Computed values

crystal & space group & system & experimental value & theory & remark & result \\
\hline
BaMn$_{2}$O$_{3}$ (barium manganese oxide) & Immm, #71 & (011)-oriented surface, top layer a half-occupied layer of Ba, then O & - & r2SCAN+U & - & empty surface states below conduction bottom 0.36 eV; tensile surface stress averaged over directions 1.4 N/m \\
LaMnRuO$_{6}$ (lanthanum manganese ruthenium oxide) & P312, #149 & - & - & r2SCAN+rVV10 & - & volume 13 Å³ per atom \\
vacancy-ordered double perovskite Rb$_{2}$SnBr$_{6}$ & Fm$\bar{3}$m, #225 & n-type conduction & - & r2SCAN+SOC & - & Seebeck coefficient at 900 K (doping 1e+18 per cm³) -504 μV/K; Seebeck coefficient at 900 K (doping 1e+19 per cm³) -308 μV/K; Seebeck coefficient at 900 K (doping 1e+20 per cm³) -134 μV/K \\
TiRhCuSi$_{2}$ (titanium rhodium copper silicide) & I$\bar{4}$m2, #119 & - & - & HSE12 & - & density of states within about 0.2 eV of the Fermi level 0.284 states/eV per atom \\
C$_{16}$H$_{8}$Br$_{2}$P$_{2}$O$_{2}$ & P2$_{1}$/c, #14 & - & - & r2SCAN+rVV10 & doubtful: the cells may differ in a second way, such as a distortion that only some of them made, so their differences needn't come from the stated change & volume 11 Å³ per atom \\
Sr8Fe2Ru2O13 & C2/m & - & - & r2SCAN+U & - & net magnetic moment 0.0 μB per atom \\
Ru & R$\bar{3}$m, #166 & - & Ru (P63/mmc): volume 13.57 Å³/atom (diffraction) & r2SCAN & - & volume 14 Å³ per atom \\
intermetallic Cu$_{3}$Ti & Fm$\bar{3}$m, #225 & - & - & PBEsol & - & density of states within about 0.2 eV of the Fermi level 0.728 states/eV per atom; mean Fermi velocity 3.355 10⁵ m/s; shear modulus (Hill average) 45.11 GPa; Young's modulus (Hill average) 123.8 GPa; Drude plasma energy (mean over directions) 4.308 eV; resistivity times mean free path, ρλ (mean over directions) 10.13 10⁻¹⁶ Ω m² \\
Sc$_{3}$TaO (scandium tantalum oxide) & Pm$\bar{3}$m, #221 & - & - & MACE-MPA-0 (machine-learned potential) & - & lowest optical phonon at the zone centre (negative if imaginary) 88.02 cm⁻¹ \\
In$_{2}$AlAsSb$_{2}$ & Pm, #6 & neutral $\mathrm{Sb_{In}}$ defect (site 4 of 4), 24-atom supercell, referenced to the pure elements & - & r2SCAN & - & formation energy 1.7 eV \\
CuAl2PN4 & I-42m & - & - & Slack's formula on r2SCAN's elastic constants & - & lattice thermal conductivity at 300 K by Slack's formula 29.7 W/(m K) \\
La$_{2}$Ti$_{2}$SiO$_{9}$ & C2/m, #12 & $\mathrm{Al_{Ti}}$ defect, Wyckoff position 4g (0, 0.24, 0), chemical potential limit giving the lowest defect formation energy & - & r2SCAN with HSE06 band edges & - & formation energy with Fermi level at valence band top (charge +1) 1.03 eV; formation energy with Fermi level at valence band top (charge -1) 2.14 eV \\
C$_{10}$H$_{14}$B$_{2}$Cl$_{4}$N$_{2}$O$_{4}$Pt & P$\bar{1}$, #2 & - & - & r2SCAN+rVV10 & - & shear modulus 6.1 GPa; Young's modulus 16.2 GPa; Poisson ratio 0.34; density 2.36 g/cm³; hydrostatic bulk modulus 14.3 GPa; universal anisotropy index 9.5 \\
AgBiCr$_{2}$O$_{8}$ (silver bismuth chromium oxide) & I$\bar{4}$, #82 & $\mathrm{P_{Cr}}$ defect, Wyckoff 2d, x = 0, y = 0.5, z = 0.75, chemical potentials from the competing phases the host would decompose into & - & r2SCAN with HSE06 band edges & further charges may be stable; By its imaginary polar vibration the perfect crystal would distort at 0 K, and these numbers are for the undistorted form & formation energy with Fermi level at valence band top (charge -1) 2.22 eV \\
rhombohedral InSe (0001) covered by BaSiF$_{6}$ (11$\bar{2}$0) & - & - & - & r2SCAN+rVV10 & - & work of separation 0.194 J/m²; shortest distance across 2.97 Å; interface dipole 0.222 eV \\
Ba2YF7 & P21/c & - & - & r2SCAN & - & field gradient Vzz (Y) 5.61 ×10²¹ V/m²; field gradient's asymmetry (Y) 0.92 \\
Ti$_{3}$TaAl$_{2}$N$_{2}$ (titanium tantalum aluminum nitride) & P3m1, #156 & - & - & r2SCAN & - & volume 13 Å³ per atom \\
Nb2F13 & P-1 & - & - & r2SCAN+rVV10 & - & gap slope with pressure -151 meV/GPa; computed gap slope with log volume 1.91 eV; computed least direct gap slope with log volume 1.84 eV; log moment slope with log volume 0.03; hydrostatic bulk modulus 12.6 GPa \\
wurtzite CdSe & P6$_{3}$mc, #186 & free holes & - & PBEsol on HSE06 bands+SOC & - & highest phonon energy 25 meV \\
monoclinic Li2Pb3USe6 & #12 & - & - & r2SCAN+rVV10 shifted to the HSE06 gap & - & refractive index at 589 nm (along b) 3.04 \\
intermetallic Sc$_{3}$AgAu & Cmcm, #63 & - & - & r2SCAN & - & elastic constant (C44) 49.1 GPa; elastic constant (C55) 33.0 GPa; elastic constant (C66) 48.9 GPa \\
luzonite-type In$_{0.25}$Ga$_{0.75}$N & - & $\mathrm{Fe_{Ga}}$ defect & - & r2SCAN with HSE06 band edges & - & unpaired electrons (charge +1) 4; unpaired electrons (charge 0) 5 \\
In0.125Ga0.875P/Al0.6875Ga0.3125P on GaP(001) & - & - & - & HSE06+SOC & - & electron barrier from the first layer into the second -0.369 eV; hole barrier from the first layer into the second 0.465 eV; computed first layer's gap 2.106 eV; computed second layer's gap 2.203 eV \\
CdAl$_{4}$As$_{2}$P$_{2}$S & Pm, #6 & (001) biaxial strain, ε = -1.5% & - & MACE-MPA-0 (machine-learned potential) & - & volume 22 Å³ per atom \\